formula; space group; case; theory; remark; result; experiment
La2Fe4AsPN2; Amm2; -; GGA-PBEsol; doubtful: it relaxed to a cell whose proportions differ from the given one's by over 8%; formation enthalpy -0.89 eV/atom; -
V3HfN4; Pmm2, orthorhombic; -; HSE; -; N(E) within ~0.2 eV of E_F 0.356 states/eV per atom; -
P-1 HfZrO4(101) [baddeleyite (-101)] on Pna21 MgGeN2(100); -; -; r2SCAN+rVV10 with HSE06 band edges; -; "band offset VBM(HfZrO4) − VBM(MgGeN2) -0.80 eV; band offset CBM(HfZrO4) − CBM(MgGeN2) 0.40 eV"; -
CaYPdAu; F-43m; -; r²SCAN; -; "400–700 nm absorption cross section per volume of a sphere in water in the small-particle limit 34 μm²/μm³; 700–1350 nm absorption cross section per volume of a sphere in water in the small-particle limit 8.9 μm²/μm³"; -
Na2KBO3; Pmmn, orthorhombic; beryllium-on-boron substitution (Be_{B}), in the growth environment that most promotes this defect; r2SCAN with HSE06 band edges; further charges may be stable; defect formation enthalpy with the Fermi energy at midgap 0.04 eV; -
Au2CaSr2; P4/mbm, tetragonal; -; r²SCAN; -; "zz component of the Sr electric-field-gradient tensor in its principal axis system -3.51 ×10²¹ V/m²; EFG asymmetry (Sr) 0.66; size of the Sr NMR quadrupolar coupling C_Q 25.9 MHz; Sr NQR frequency ν_NQR (highest line) 4.16 MHz; zz component of the Ca electric-field-gradient tensor in its principal axis system 1.41 ×10²¹ V/m²; EFG asymmetry (Ca) 0.00"; -
Ga27As26N; P1, triclinic; promethium-on-gallium substitution (Pm_{Ga}), Wyckoff site 1a, (x, y, z) = (0.7, 0.38, 0.38), atomic chemical potentials minimizing the defect formation energy; r2SCAN with HSE06 band edges; -; defect formation energy at the valence band maximum (q = 0) 1.31 eV; -
SnMgN2; R-3m, rhombohedral; -; HSE; -; calculated band gap 3.15 eV; SnMgN2 (alloy, Fm-3m): band gap 2.3 eV
strontianite (SrCO3); -; sulfur-on-oxygen substitution (S_{O}), multiplicity 4, Wyckoff letter c, fractional position 0.1, 0.25, 0.59; HSE; -; "transition level ε(+1/0) measured from the VBM 0.73 eV; transition level ε(+1/0) measured down from the CBM 5.72 eV"; -
CdPbOCl2; P21/c, monoclinic; electrons in the conduction band; HSE06 + SOC; -; max. power factor/τ (Seebeck magnitude ≥ 100 μV/K, T = 300 K) 6.4 ×10¹⁰ W/(m K² s); -
GaAg2BaF8; P-1, triclinic; -; r²SCAN; -; "stiffness matrix element C24 -10.2 GPa; stiffness matrix element C25 3.7 GPa; stiffness matrix element C26 -14.9 GPa; stiffness matrix element C34 -17.5 GPa; stiffness matrix element C35 -11.8 GPa; stiffness matrix element C36 -6.7 GPa"; -
Ir5NiNb2; Amm2, orthorhombic; -; r²SCAN; -; "zz component of the Ni electric-field-gradient tensor in its principal axis system 0.34 ×10²¹ V/m²; EFG asymmetry (Ni) 0.52; size of the Ni NMR quadrupolar coupling C_Q 1.35 MHz; Ni NQR frequency ν_NQR (highest line) 0.702 MHz"; -
In2GaAl2N5; I-4m2; -; mBJ; -; average electron effective mass 0.25 m0; -
Sn2ZnLu; P4/nmm, tetragonal; (1 0 0) surface plane, film 6.4 angstroms in thickness; DFT-LDA; -; N(E) within ~0.2 eV of E_F 0.669 states/eV per atom; -
Zn2P2S7; C2; -; r2SCAN shifted to the HSE06 gap; -; "long-wavelength refractive index 2.34; high-frequency dielectric constant 5.47; 589 nm refractive index 2.44; static electronic birefringence 0.060; birefringence at 589 nm 0.062; V_d 17"; -
NiTiSb; F-43m, cubic; -; optB88-vdW; -; formation enthalpy -0.49 eV/atom; -